{"compound": "AlGaN₂ (101̄0) with a tantalum disilicide overlayer", "method": "r²SCAN with HSE06 band edges", "remark": "this method failed its lab check", "electron barrier [eV]": 1.53, "hole barrier [eV]": 2.66}
{"compound": "TiNiCu", "space_group": "#62", "method": "r2SCAN meta-GGA", "mean Bader basin volume (Ti) [Å³]": 9.6, "mean Bader basin volume (Ni) [Å³]": 14.5, "mean Bader basin volume (Cu) [Å³]": 13.8}
{"compound": "MgTa₂O₆ (magnesium tantalate)", "space_group": "#12", "system": "with the lattice vectors of MgV₂O₆", "method": "DFT (PBEsol)", "computed band gap [eV]": 4.21, "measured": "unstrained MgTa2O6 (P42/mnm): band gap 4.28 eV (absorption edge in optical transmission)"}
{"compound": "Pr₂MgPtO₆", "space_group": "#14", "method": "r2SCAN meta-GGA", "mean Bader basin volume (Pr) [Å³]": 16.5, "mean Bader basin volume (Mg) [Å³]": 4.4, "mean Bader basin volume (Pt) [Å³]": 12.0, "mean Bader basin volume (O) [Å³]": 12.3}
{"compound": "ordered Mg₀.₅Zn₀.₅Se", "space_group": "#115", "system": "Li_Zn defect", "method": "r²SCAN+rVV10 with HSE06 band edges", "remark": "further charges may be stable", "transition level above valence band (0/-1) [eV]": 0.53, "transition level below conduction band (0/-1) [eV]": 2.41}
{"compound": "Ba5PdHf4O14", "space_group": "P4/m", "system": "(110) surface", "method": "r²SCAN+rVV10", "surface energy [J/m²]": 1.72}
{"compound": "YMgPd4Ga2", "space_group": "P4/mmm", "method": "r2SCAN meta-GGA", "field gradient Vzz (Pd) [×10²¹ V/m²]": -2.41, "field gradient's asymmetry (Pd)": 0.90, "quadrupole coupling size (Pd) [MHz]": 38.4, "highest NQR line (Pd) [MHz]": 10.3}
{"compound": "SrMnP", "space_group": "P4/nmm", "system": "at 4.5 GPa", "method": "r2SCAN meta-GGA", "volume [Å³ per atom]": 20.4}
{"compound": "Ca₂Fe₃Sb(PO₄)₆", "space_group": "#146", "method": "r²SCAN+U", "mean Bader charge (Ca) [e]": 1.69, "mean Bader charge (Fe) [e]": 2.09, "mean Bader charge (Sb) [e]": 3.25, "mean Bader charge (P) [e]": 3.90, "mean Bader charge (O) [e]": -1.51}
{"compound": "Ta₃FeAl₂C", "space_group": "#227", "method": "r2SCAN meta-GGA", "formation energy [eV per atom]": -0.55}
{"compound": "ilmenite-type zinc metatitanate", "space_group": "#148", "system": "+1.5% strain applied along the [0001] axis", "method": "r²SCAN+D3(BJ)-ATM", "energy relative to the unstrained cell [meV/atom]": 1.598, "uniaxial stress, positive in tension [GPa]": 3.335}
{"compound": "CeAsO₄ (cerium arsenate)", "space_group": "#14", "method": "r²SCAN+U", "rms displacement at 298 K (O, a) [Å]": 0.097, "rms displacement at 298 K (O, b) [Å]": 0.104, "rms displacement at 298 K (O, c) [Å]": 0.099}
{"compound": "RuRh₄Al₅", "space_group": "#123", "system": "(110) face, slab thickness = 6.3 Å", "method": "HSE12", "remark": "doubtful", "work function [eV]": 4.73}
{"compound": "tetragonal rutile tin dioxide", "system": "Cr_Sn defect", "method": "HSE06 hybrid DFT", "remark": "further charges may be stable", "zero phonon line (hole capture at charge -1) [eV]": 1.66, "relaxation energy (hole capture at charge -1) [eV]": 0.81, "mean phonon energy (hole capture at charge -1) [meV]": 78, "lower bound on the Huang Rhys factor (hole capture at charge -1)": 10.4, "classical barrier to nonradiative capture (hole capture at charge -1) [eV]": 0.22, "emission peak if radiative (hole capture at charge -1) [eV]": 0.85}
{"compound": "V3Cr2Fe", "space_group": "P4/mmm", "method": "r2SCAN meta-GGA", "mean interband ε2 from 800 to 2500 nm": 33}
{"compound": "hcp titanium", "system": "(101̄0) plane strained biaxially by -2.4%", "method": "DFT (PBEsol)", "lowest optical phonon at the zone centre (negative if imaginary) [cm⁻¹]": 126.0}
{"compound": "YAlTiO5", "space_group": "Pbam", "system": "electrons", "method": "r²SCAN with spin–orbit coupling", "highest power factor over relaxation time (300 K) [×10¹⁰ W/(m K² s)]": 5.6, "highest power factor over relaxation time (600 K) [×10¹⁰ W/(m K² s)]": 11, "highest power factor over relaxation time (900 K) [×10¹⁰ W/(m K² s)]": 13}
{"compound": "MoRhCo₂", "space_group": "#156", "system": "(112̄0) face, slab thickness = 6.6 Å", "method": "r2SCAN meta-GGA", "net magnetic moment [μB per atom]": 0.97}
{"compound": "MgNb₅Ru₆", "space_group": "#71", "method": "r2SCAN meta-GGA", "volume [Å³ per atom]": 15.5}
{"compound": "ordered BiAs₀.₅P₀.₅", "space_group": "#160", "method": "r²SCAN+rVV10", "interband ε2 (0.5 eV)": 0.01, "interband ε2 (0.75 eV)": 2.2, "interband ε2 (1 eV)": 14, "interband ε2 (1.25 eV)": 17, "interband ε2 (1.5 eV)": 14, "interband ε2 (2 eV)": 16}
{"compound": "La3Mg4Cu4", "space_group": "Immm", "method": "r2SCAN meta-GGA", "reflectance (450 nm) [%]": 60, "reflectance (550 nm) [%]": 66, "reflectance (633 nm) [%]": 68, "reflectance (650 nm) [%]": 67}
{"compound": "ordered Hf₀.₅Ti₀.₅", "space_group": "#63", "method": "r2SCAN meta-GGA", "formation energy [eV per atom]": 0.02}
{"compound": "HfCo₇", "space_group": "#123", "method": "r2SCAN meta-GGA", "unscreened plasma energy of free electrons [eV]": 3.76, "least unscreened plasma energy over polarisations [eV]": 3.34, "lowest plasmon [eV]": 11.28, "plasmonic quality −ε1/ε2 at 633 nm": 0.14, "sunlight absorbed by an opaque piece [%]": 36, "daylight through a 10 nm film [%]": 16}
{"compound": "Mo₃WRu₁₀Cu₂", "space_group": "#44", "method": "PET-OMAD-S (machine-learned potential)", "transverse speed of sound in a polycrystal [km/s]": 3.207, "elastic Debye temperature [K]": 447.5}
{"compound": "AgInTiS₃", "space_group": "#63", "system": "(001) face, outermost layer half a layer of AgInS, subsurface S", "method": "r2SCAN meta-GGA", "surface energy [J/m²]": 0.33}
{"compound": "BiZnO₂F", "space_group": "#99", "system": "electron transport", "method": "r²SCAN with spin–orbit coupling", "Seebeck coefficient at 600 K (doping 1e+18 per cm³) [μV/K]": -491, "Seebeck coefficient at 600 K (doping 1e+19 per cm³) [μV/K]": -295, "Seebeck coefficient at 600 K (doping 1e+20 per cm³) [μV/K]": -116}
{"compound": "B1 lead telluride", "method": "r2SCAN meta-GGA", "electronic permittivity": 23.30, "measured": "electronic permittivity 32.8"}
{"compound": "Pm-3m Sr3BiN(110) on Pnma Sr3GeO(100)", "method": "r²SCAN+rVV10 with HSE06 band edges", "valence offset (film less substrate) [eV]": -0.152, "conduction offset (film less substrate) [eV]": -0.0851}
{"compound": "Ba2S3", "space_group": "I41md", "method": "r²SCAN+rVV10", "percent change of axes for 1 percent of volume (a)": 0.44, "percent change of axes for 1 percent of volume (c)": 0.11}
{"compound": "Mg3MoN4", "space_group": "Pmn21", "method": "AFQMC on the volume (with the RPA's size correction)", "bulk modulus by AFQMC [GPa]": 117, "volume by AFQMC [Å³ per atom]": 12.89, "correction by AFQMC to the volume [%]": 0.9}
{"compound": "C₂₀H₈O₆", "space_group": "#109", "method": "r²SCAN+rVV10", "hole mass (in the ab plane) [m_e]": 4.2, "hole mass (along c) [m_e]": 8.2}
{"compound": "In2Cr3F8", "space_group": "P-1", "method": "r²SCAN+U+rVV10", "layer spacing in the crystal [Å]": 7.03, "shortest contact between layers [Å]": 3.40}